* Li$_3$CuHf$_2$Se$_6$ (C2/m, No. 12): r2SCAN meta-GGA hole effective mass m$_h$* at 14° from the (100) normal 0.47 m₀, hole effective mass along [010] 0.57 m₀, hole effective mass m$_h$* at 14° from [001] 1.0 m₀
* HfSiO4 (I41/amd): mBEEF atomic volume 10.6 Å3/atom [lab value: volume 10.73 Å³/atom (diffraction)]
* Sr$_8$N$_4$S(311) surface (F$\bar{4}$3m, No. 216), terminated by a half layer of Sr, with N, 2 Sr, Sr and Sr beneath, from the bulk band edges: r2SCAN+rVV10 CBM depth below vacuum 1.70 eV
* Zn$_2$HfGeO$_6$ (C2/m, No. 12): r2SCAN meta-GGA net magnetic moment μ 0.00 μB/atom
* MnRhZn6 (P-6m2): r2SCAN meta-GGA CIE L* 75, color coordinate a* 6, CIELAB yellow-blue coordinate b* -1, CIELAB chroma 7
* ZrNbVN$_3$ (Cm, No. 8): HSE06 hybrid DFT (remark: doubtful: it includes the strain energy of another functional's geometry) ΔE$_f$ -1.23 eV atom⁻¹
* LaRhGa (P4/nmm, No. 129), point defect Rh$_{\mathrm{La}}$[0], 24-atom cell: r2SCAN+D3(BJ)-ATM electronic density of states near the Fermi level (within about 0.4 eV) 0.627 states/eV per atom
* YAg (Pm$\bar{3}$m, No. 221): r2SCAN meta-GGA interband ε$_2$ at 0.5 eV 55, interband ε$_2$ at 0.75 eV 53, interband ε$_2$ at 1 eV 22, interband ε$_2$ at 1.25 eV 9.1, interband ε$_2$ at 1.5 eV 6.2, interband ε$_2$ at 2 eV 5.9
* TlPtH$_2$Cl$_8$ (C2/m, No. 12): HSE06 hybrid DFT theoretical E$_g$^dir 0.98 eV, theoretical E$_g$^SOC 0.81 eV
* TlSb$_2$O$_6$ (P$\bar{3}$1m, No. 162): r2SCAN+rVV10 spin polarization P of the electric current (P < 0 for minority spin) 0.00 %, √⟨v_F²⟩ 3.64 10⁵ m/s, smallest unscreened plasma frequency for any polarisation direction 2.41 eV, ρλ figure of merit 28.2 10⁻¹⁶ Ω m², ρλ along the best axis 21.7 10⁻¹⁶ Ω m², ρλ figure of merit along the least favorable axis 33.1 10⁻¹⁶ Ω m²
* SnTe (Pnma), Te on Sn's site: r2SCAN+rVV10 with HSE06 band edges (remark: further charges may be stable) transition level (0/2-) above E$_v$ 0.41 eV, transition level (0/2-) below E$_c$ 0.06 eV
* Rb$_2$CrSe$_3$ (Cmcm, No. 63): r2SCAN+rVV10 Cr quadrupolar coupling magnitude 19.4 MHz, highest zero-field quadrupole resonance frequency of the Cr nuclei 9.71 MHz
* Y$_3$FeO$_6$ (Cmc2$_1$, No. 36): r2SCAN+U and HSE06 (remark: signs depend on the cell's orientation) piezoelectric strain tensor component d$_{15}$ 4.7 pC/N, piezoelectric strain tensor component d$_{24}$ 3.4 pC/N, piezoelectric strain tensor component d$_{31}$ -0.2 pC/N, piezoelectric strain tensor component d$_{32}$ -0.9 pC/N, piezoelectric strain tensor component d$_{33}$ 1.0 pC/N
* Rb$_2$YNp$_3$O$_{12}$ (C2/m, No. 12): r2SCAN meta-GGA atomic volume 18.9 Å3/atom
* CdGeAs$_2$(100)/Mg$_3$NF$_3$(100) heterojunction: r2SCAN+rVV10 with HSE06 band edges valence band offset of the film with respect to the substrate 2.72 eV, conduction band offset of the film with respect to the substrate -2.30 eV
* Ta$_5$Al$_3$ (Fmmm, No. 69), point defect B$_{\mathrm{i}}$[0], 32-atom cell: r2SCAN meta-GGA largest displacement magnitude among host-lattice atoms 0.310 Å